Calculated properties

[r²SCAN] Ba2 Fe1 Mn1 O12 Sr2 Ta2 [No. 115]: magnetization M = 0.0 μB per atom
[r²SCAN] Au1 Ga1 Zn1 [No. 216]: B0 = 98 GPa
[HSE] w-BN: V/N = 6 A^3/atom; vs measured: BN (F-43m): volume = 5.91 Å³/atom (diffraction)
[GGA-PBEsol] ordered In0.8Al0.2P0.8As0.2 [No. 119], Si_Al defect, substituted fraction x = 1/5 (remark: doubtful): ΔE_sub = 1.6 eV
[r2SCAN+U shifted to the HSE06 gap] Cr1 F5 V1 [No. 15]: static index of refraction (electronic only) = 1.59, ε_inf = 2.54, refractive index at 589 nm = 1.68, double refraction at long wavelengths = 0.141, refractive-index anisotropy at 589 nm = 0.243, direct absorption edge (α = 1 μm⁻¹) = 2.28 eV
[r2SCAN + SOC] C6 Cd2 N6 Os1 [No. 162], CB electrons: (PF/τ)_max (300 K) = 12 ×10¹⁰ W/(m K² s), (PF/τ)_max (600 K) = 27 ×10¹⁰ W/(m K² s), (PF/τ)_max (900 K) = 39 ×10¹⁰ W/(m K² s)
[r²SCAN] Cu1 Ni3 Y2 [No. 194]: reflectivity at 450 nm = 58 %, reflectivity at 550 nm = 61 %, reflectivity at 633 nm = 65 %, reflectivity at 650 nm = 65 %
[r2SCAN+rVV10 with HSE06 band edges] HfO2(100) (polar orthorhombic hafnia structure) with an Ir(111) overlayer: n-type barrier height = 2.80 eV
[GW (G₀W₀@r2SCAN)] gamma-Ba4Ta2O9 [No. 176]: calculated band gap = 6.1 eV
[r2SCAN + SOC] Ni2Pd6Pt [C2/m]: spin magnetisation = 0.38 T
[r²SCAN] CaCuP [P63/mmc]: lowest optical-branch frequency at the BZ center (negative for an imaginary mode) = 102.0 cm⁻¹
[MACE-MPA-0 (machine-learned potential)] Al3 O8 Sc1 Zn2 [No. 8]: lowest optical-branch frequency at the BZ center (negative for an imaginary mode) = 108.8 cm⁻¹
[rev-vdW-DF2] As2 P2 Si2 W1 [No. 160]: V/N = 20 A^3/atom
[r2SCAN+rVV10] Ag2 Ni1 [No. 164]: V/N = 15 A^3/atom
[r2SCAN+rVV10] Ba1 K1 S4 Sb1 [No. 11]: hull distance = 19 meV/atom, atomisation energy per atom = 3.84 eV/atom, density = 3.38 g/cm^3, ΔHf (incl. SOC) = -1.228 eV/atom
[r²SCAN] LaPdIn2 [Cmcm], (010) surface, ending in La over 2 In: surface energy per unit area = 0.8 J/m²
[GGA-PBEsol] Co4 Fe1 Mn3 [No. 123], Co_Fe^0 defect, 32-site supercell: electronic density of states near the Fermi level (within about 0.4 eV) = 0.882 states/eV per atom, spin polarization P close to the Fermi level = 38.83 %, net μ_spin per cell = 66.42 μ_B, highest spin moment of any atom = 2.818 μ_B
[r2SCAN+rVV10] C14H17NO3S [No. 4]: modulus of the sulfur nuclear quadrupole coupling e²Qq/h = 2.63 MHz, highest S NQR frequency = 1.37 MHz
[GGA-PBEsol] Al1 Nb1 O6 Sr2 [No. 225], In_Nb defect, substituted fraction x = 1/4 (remark: doubtful): ΔE_sub = 8.8 eV
[HSE] Br1 Cl2 Rb1 [No. 166]: calculated band gap = 3.5 eV
[r²SCAN] Cu3 Sc1 [No. 166]: reflectivity at 450 nm = 44 %, reflectivity at 550 nm = 58 %, reflectivity at 633 nm = 61 %, reflectivity at 650 nm = 61 %
[r2SCAN+rVV10] Br3 Tl1 Zn1 [No. 1]: VBM-referenced center of mass of the occupied Br 4p partial DOS = -1.56 eV
[r2SCAN+rVV10] (110) Al1 Na1 Te2 surface [No. 140] (remark: may be polar): surface energy per unit area = 0.8 J/m²
[r²SCAN] In1 Mg1 Ni1 Pt1 [No. 216]: g(EF) = 0.48 per eV per atom
[r2SCAN with HSE06 band edges] Ba2 Ga1 Nb1 O6 [No. 225], Vac_O defect: FWHM at room temperature of the luminescence from hole capture by a centre of charge +1 = 0.62 eV
[r2SCAN + SOC] Cu1 Sb1 Sr1 [No. 194], CB electrons (remark: The undoped crystal's own electrons and holes change the coefficient by 10 μV/K or more up to 10²⁰ per cm³ at 300 K, up to 10²⁰ at 600 K and up to 10²¹ at 900 K, and the second set's often at heavier doping and lower temperature too. Those values, of which some even have their sign reversed, hang on the overlap, and on giving electrons and holes the same relaxation time. r2SCAN can close a real gap. HSE06 gives these bands a gap of 0.23 eV): Seebeck coefficient S at room temperature and doping concentration 1e+19 cm⁻³ = -32 uV/K, Seebeck coefficient S at room temperature and doping concentration 1e+20 cm⁻³ = -148 uV/K, Seebeck coefficient S at room temperature and doping concentration 1e+21 cm⁻³ = -88 uV/K
[r²SCAN] Fe2 Pt2 Rh3 [No. 65]: L* (CIELAB colour) = 88, CIE 1976 a* coordinate = 1, CIELAB b* (+ yellow, − blue) = 0.00, C* (CIELAB color) = 1
[HSE] Nb1 Ni2 Ti1 Zn2, (10-10)-oriented slab, approximately 15 Å thick, with Pd on the outermost Ni sites: calculated band gap = 0.0 eV
[r2SCAN+U] SrMn2O6 [P-31m]: mean net atomic charge of Sr from Bader analysis = 1.71 e, mean net atomic charge of Mn from Bader analysis = 2.06 e, mean net atomic charge of O from Bader analysis = -0.97 e
[r²SCAN] C4 Ga1 W2 Zr3 [No. 194]: elastic shear modulus = 150 GPa, modulus of elasticity in tension = 370 GPa
[M05-2X] Gd1 Rb1 Te2 [No. 166], in the RbCeTe2 lattice: highest spin moment of any atom = 7.017 μ_B
[r2SCAN+U+rVV10] F1 I2 Mn1 [No. 2]: hull distance = 128 meV/atom, density = 4.43 g/cm^3